Simulation summary

BaCaZnSb2 (barium calcium zinc antimonide) (space group Cmc2_1); r2SCAN + spin-orbit coupling (remark: The undoped crystal's own electrons and holes change the coefficient by 10 μV/K or more up to 10¹⁸ per cm³ at 300 K, up to 10¹⁹ at 600 K and up to 10¹⁹ at 900 K, and the second set's often at heavier doping and lower temperature too. Those values, of which some even have their sign reversed, hang on the gap, and on giving electrons and holes the same relaxation time. r2SCAN usually makes a gap too narrow. HSE06 gives these bands a gap of 0.36 eV); undoped conductivity over relaxation time (300 K) 0.019 ×10¹⁸ per Ω m s; undoped conductivity over relaxation time (600 K) 0.40 ×10¹⁸ per Ω m s; undoped conductivity over relaxation time (900 K) 1.4 ×10¹⁸ per Ω m s
InAlSb2 (space group R3m), Eu on In's site; r2SCAN+rVV10 with HSE06 band edges (remark: further charges may be stable); transition level above valence band (0/-1) 0.28 eV; transition level below conduction band (0/-1) 0.88 eV
CoMnFeS4 (cobalt manganese iron sulfide) (space group P4_122); DFT (r2SCAN); nearest neighbours (Co–S) 2.20 Å; nearest neighbours (Fe–S) 2.42 Å; nearest neighbours (Mn–S) 2.42 Å
Li2SrI4 (lithium strontium iodide) (space group C2/m); PET-OMat-S (machine-learned potential); lowest optical phonon at the zone centre (negative if imaginary) 26.43 cm⁻¹
Zr2TiNiPd3As4 (space group Pm); DFT (r2SCAN); states at the Fermi level per eV per atom of its element (Zr 4d) 0.15; states at the Fermi level per eV per atom of its element (Ti 3d) 0.33; states at the Fermi level per eV per atom of its element (Ni 3d) 0.17; states at the Fermi level per eV per atom of its element (Pd 4d) 0.063; states at the Fermi level per eV per atom of its element (As 4s) 0.003; states at the Fermi level per eV per atom of its element (As 4p) 0.069
SnSe (tin selenide) (space group I4/m); vdW-DF3-opt2; calculated least direct gap 1.31 eV [measured: SnSe (orthorhombic (GeS-type, Pnma)): smallest direct gap 1.07 eV (single crystal, 20 K, photoreflectance)]
monoclinic Y2MoO6, Mo and Y on each other's sites, charge: 0; DFT (r2SCAN); energy to exchange two nearby atoms 2.51 eV
RbPaTe2Cl (space group P21/m); r2SCAN+rVV10; electron density of states mass 9.8 m_e; effective density of conduction states at 300 K 7.7e+20 per cm³; distance to the next conduction band of its spin 0.05 eV; hole density of states mass 21 m_e; effective density of valence states at 300 K 2.5e+21 per cm³; distance to the next valence band of its spin 0.05 eV
Bi2O2(SO3) (space group P1); DFT (r2SCAN); electron Frohlich coupling 3.47; electron polaron binding 165 meV; hole Frohlich coupling 3.13; hole polaron binding 151 meV; hole polaron mass 2.2 m_e; mean longitudinal polar phonon 46 meV
RbGdMgSe3 (rubidium gadolinium magnesium selenide) (space group Cmcm); r2SCAN+rVV10; distance to the next valence band of its spin 0.00 eV
Ag2MgGeS4 (space group Pmn21); DFT (r2SCAN); electron density of states mass 0.25 m_e; effective density of conduction states at 300 K 3.1e+18 per cm³; distance to the next conduction band 0.77 eV; hole mass 1.1 m_e; hole density of states mass 1.8 m_e; effective density of valence states at 300 K 6e+19 per cm³
Hf2SiAs3 (space group P-4m2); Ziman's formula (on r2SCAN's electron-phonon coupling, with PBEsol's spin-orbit correction); rise of the phonon-limited resistivity with temperature at 300 K in r2SCAN, with any correction for spin-orbit coupling 0.367 % per K